Simulation summary

Within r2SCAN, Ti4RhIr [No. 123] is found to have a ΔE_f of -0.72 eV/atom. NbFeGe [No. 62] was studied in r2SCAN, where its ΔE_f equals -0.36 eV/atom. KTi17Ta3C14O10 [P-3m1] was studied in r2SCAN, where its ΔE_f equals -1.74 eV/atom. Within WC, CaLaAl2Si2 [No. 164] is found to have a ΔE_f of -0.52 eV/atom. Sc3IrCuNiAl3 [No. 189] was studied in r2SCAN, where its ΔE_f equals -0.70 eV/atom. PtPdAgGa [No. 99] was studied in PBEsol, where its ΔE_f equals -0.43 eV/atom. Within r2SCAN, ordered Ta1.5Nb0.5MoCN2 [No. 156] is found to have a ΔE_f of -0.89 eV/atom. B11 TiAg [P4/nmm] was studied in r2SCAN+rVV10, where its ΔE_f equals -0.06 eV/atom. In the lab, it shows a formation enthalpy of -3.199 kJ/mol (powder, direct synthesis calorimetry). MgReS4 [Cmmm] was studied in PBEsol, where its ΔE_f equals -0.38 eV/atom. Within MACE-MPA-0 (machine-learned potential), L12 Ni3Pd [No. 221] is found to have a ΔE_f of 0.04 eV/atom. Within LAK, In3PS3 [No. 31] is found to have a ΔE_f of -0.72 eV/atom. Within vdW-DF3-opt2, PbSnS2 [No. 26] is found to have a ΔE_f of -0.56 eV/atom. Sr2Mg5Au3 [No. 36] was studied in r2SCAN, where its ΔE_f equals -0.51 eV/atom. UOsTe [No. 216] was studied in r2SCAN+rVV10, where its ΔE_f equals -0.14 eV/atom. Within r2SCAN, Ba2AgAu3Zn4 [No. 115] is found to have a ΔE_f of -0.47 eV/atom. Within r2SCAN, Cs4SiBr3 [No. 217] is found to have a ΔE_f of -1.53 eV/atom. Within r2SCAN, In2Al4P5Sb [No. 156] is found to have a ΔE_f of -0.50 eV/atom. Within LDA, Cd4S3Te [Pm] is found to have a ΔE_f of -0.58 eV/atom. Within r2SCAN+U+rVV10, ordered MnI1.5Br1.5 [No. 6] is found to have a ΔE_f of -0.68 eV/atom. Within r2SCAN, SrNiAl4 [No. 63] is found to have a ΔE_f of -0.36 eV/atom. Within r2SCAN, Ba3SrSc2Os2O12 [Pn-3m] is found to have a ΔE_f of -2.79 eV/atom. Within LDA, CaSr3S4 [P4/mmm] is found to have a ΔE_f of -2.31 eV/atom. Within vdW-DF3-opt2, Pt5Ag7 [No. 6] is found to have a ΔE_f of -0.01 eV/atom. TiW2Ni [No. 11] was studied in r2SCAN, where its ΔE_f equals -0.20 eV/atom. Ag3AsS4 [Pmn21] was studied in r2SCANh, where its ΔE_f equals -0.18 eV/atom. Cu3NiTi8S16 [No. 160] was studied in r2SCAN, where its ΔE_f equals -1.35 eV/atom. ZnHgSe2 [Cm] was studied in vdW-DF3-opt1, where its ΔE_f equals -0.42 eV/atom. Within r2SCAN+rVV10, Al2O2(CO3) [No. 15] is found to have a ΔE_f of -2.56 eV/atom. Ti7W6O30 [No. 143] was studied in r2SCAN, where its ΔE_f equals -2.72 eV/atom. Within PBEsol+D3, copper aluminium ditelluride [No. 84] (remark: doubtful: it includes the strain energy of another functional's geometry) is found to have a ΔE_f of -0.06 eV/atom. BiSbS3 [No. 62] was studied in r2SCAN+rVV10, where its ΔE_f equals -0.38 eV/atom. Ag3Pt4Zn [I4/mmm] was studied in r2SCAN, where its ΔE_f equals -0.13 eV/atom.